First-principles data

orthorhombic Mg3Hf3Ni5Pd in Cmm2 by SOGGA => atomic volume 15.3 A^3/atom
CaO in P63mc by DFT-r2SCAN => atomic volume 17.8 A^3/atom; vs experiment: CaO (Fm-3m): volume 13.97 Å³/atom (293 K, diffraction)